First-principles data

BaPd3Sn [#74]; r2SCAN meta-GGA; calculated band gap: 0.00 eV
MoTe2 [#194], temperature: 600, bands: hse06, doping: 19; r2SCAN's bands fitted to HSE06's (with spin-orbit coupling); band gap of the bands used, in HSE06 with spin-orbit coupling, negative for an overlap: 0.86 eV
CsBF4 [#62], vacancy on the F sublattice (VF), 4c lattice site at (0.4, 0.25, 0.84) in reduced coordinates; r2SCAN with HSE06 band edges; zero phonon line (hole capture at charge 0): 6.97 eV; relaxation energy (hole capture at charge 0): 3.03 eV; mean phonon energy (hole capture at charge 0): 86 meV; classical barrier to nonradiative capture (hole capture at charge 0): 1.28 eV; emission peak if radiative (hole capture at charge 0): 3.94 eV; emission width at 300 K (hole capture at charge 0): 1.25 eV
MnIr(101) (P4/mmm) on MgCN2(01-12) (R-3m); r2SCAN+rVV10 with HSE06 band edges (remark: this method failed a lab check: a barrier's change between two metals on one substrate); electron barrier: 2.51 eV; hole barrier: 2.52 eV
Cs2LaNp3O12 [#12]; r2SCAN+U; electrons per atom (filled shells, Cs 5p): 6.0; band centre from the valence band top (filled shells, Cs 5p): -6.73 eV; electrons per atom (filled shells, La 5d): 1.0; band centre from the valence band top (filled shells, La 5d): -2.79 eV; electrons per atom (filled shells, La 4f): 0.2; band centre from the valence band top (filled shells, La 4f): -1.71 eV
BaSn2Te3 [#15]; PET-OMat-S (machine-learned potential); lowest optical phonon at the zone centre (negative if imaginary): 23.00 cm⁻¹; mean lattice thermal conductivity at 300 K: 0.510 W/(m K); mean lattice thermal conductivity at 300 K with a single isotope of each element: 0.512 W/(m K)
InxAl1−xAs (x = 0.3125)–InxGa1−xP (x = 0.875) heterointerface, strained to InP (001); HSE06 with spin–orbit coupling; electron barrier from the first layer into the second: -0.476 eV; hole barrier from the first layer into the second: 0.112 eV; calculated first layer's gap: 1.709 eV; calculated second layer's gap: 1.345 eV
Cs2CdP2O7 [#62]; HSE06 hybrid DFT; calculated band gap: 5.32 eV
ScHf5Zr2 [Fmm2]; r2SCAN meta-GGA; resistivity times mean free path along worst axis: 19.6 ×10⁻¹⁶ Ω m²
Ir4Pt3 [#44]; PET-OMat-S (machine-learned potential) (remark: without LO-TO splitting); highest zone-center phonon frequency: 177 cm-1
TaNb3CN3 [#99]; HSE06 hybrid DFT; volume: 10.7 Å³/atom
Ge3SiC2 [Imm2]; LAK (remark: doubtful: it includes the strain energy of another functional's geometry); formation energy: 0.99 eV/atom
CoPd3 [P63/mmc]; SevenNet-0 (machine-learned potential); formation energy: 0.05 eV/atom
TiAl(110) (P4/mmm)/InGaP2(001) (P-4m2) [zincblende (100)] interface; r2SCAN+rVV10 (remark: this method failed a lab check: work of separation); work of separation: 2.24 J/m²
NbMoN [#129], under biaxial strain of +2% in the (001) plane, other dimensions fixed; vdW-DF3-opt2; calculated band gap: 0.00 eV
Sr2MnO4 [I4/mmm], at 300 K; r2SCAN+U; cubic forces at classical thermal displacements percent of harmonic: 14; four phonon percent of heat carrying phonons scattering: 6; tunnelling percent of conductivity: 2
FrVBr3 [P63/mmc]; r2SCAN+U+rVV10; gap slope with pressure: -25.4 meV/GPa; calculated gap slope with log volume: 0.49 eV; calculated least direct gap slope with log volume: 0.49 eV; log moment slope with log volume: 0.07; hydrostatic bulk modulus: 19.2 GPa
YCo3Ge2 [#191]; r2SCAN meta-GGA; reflectance (450 nm): 44 %; reflectance (550 nm): 44 %; reflectance (633 nm): 48 %; reflectance (650 nm): 49 %
K6PbF8 [#148]; r2SCAN shifted to the HSE06 gap; onset of direct absorption at 1 per μm: 6.47 eV; calculated onset above band gap: 0.02 eV; onset of direct absorption at 10 per μm: 6.52 eV; direct absorption at 589 nm: 0.00 per μm; efficiency of an ideal solar cell 0.5 μm thick by direct absorption: 0.0 %
NbPd9Zn2 [#123]; r2SCAN meta-GGA; elastic constant (C11): 227 GPa; elastic constant (C12): 158 GPa; elastic constant (C13): 156 GPa; elastic constant (C33): 215 GPa; elastic constant (C44): 89.6 GPa; elastic constant (C66): 84.9 GPa
LaCuSi [#71]; r2SCAN meta-GGA; field gradient Vzz (La): 6.35 ×10²¹ V/m²; field gradient's asymmetry (La): 0.26; quadrupole coupling size (La): 31.6 MHz; highest NQR line (La): 6.72 MHz; field gradient Vzz (Cu): 9.23 ×10²¹ V/m²; field gradient's asymmetry (Cu): 0.09
Co3Pd [#166]; r2SCAN meta-GGA; formation energy: 0.07 eV/atom
Cu2Pd3O8 [#12]; r2SCAN+U; largest atomic moment: 0.61 μB; magnetisation: 0.00 T; lead of parallel spins over the best other order: -5 meV per magnetic atom
CaLa8Co2 [#12]; r2SCAN meta-GGA; volume: 32.6 Å³/atom
Ti3Mn electrode on a-ZrO2; r2SCAN meta-GGA (remark: a learned potential made the glass; this method failed a lab check: effective work function on HfO₂); effective work function: 3.79 eV
Pb2Cd2S3Se [#166]; HSE06 hybrid DFT; volume: 23.9 Å³/atom
CuPO3F [#2]; r2SCAN+U; volume: 13.3 Å³/atom; vs measured: volume = 13.04 Å³/atom (120 K, diffraction)
Ba2MgH6 [#225]; PBEsol+D3(BJ); formation energy: -0.55 eV/atom
Al7Se10 [R32]; r2SCAN+rVV10; shear modulus: 20.5 GPa; Young's modulus: 49.4 GPa; Poisson ratio: 0.20; density: 3.78 g/cm³; hydrostatic bulk modulus: 27.1 GPa; universal anisotropy index: 0.15
LaIn2Sn2 [#63]; r2SCAN meta-GGA; unscreened plasma energy of free electrons: 5.34 eV; least unscreened plasma energy over polarisations: 4.58 eV; lowest plasmon: 12.59 eV; plasmonic quality −ε1/ε2 at 633 nm: 0.85; sunlight absorbed by an opaque piece: 24 %; daylight through a 10 nm film: 18 %
Y2BiTe2 [#129]; r2SCAN+rVV10; volume: 29.8 Å³/atom
SrMgF4 [#36], n-type carriers; HSE06 with spin–orbit coupling; Seebeck coefficient at 600 K (doping 1e+18 per cm³): -508 μV/K; Seebeck coefficient at 600 K (doping 1e+19 per cm³): -312 μV/K; Seebeck coefficient at 600 K (doping 1e+20 per cm³): -135 μV/K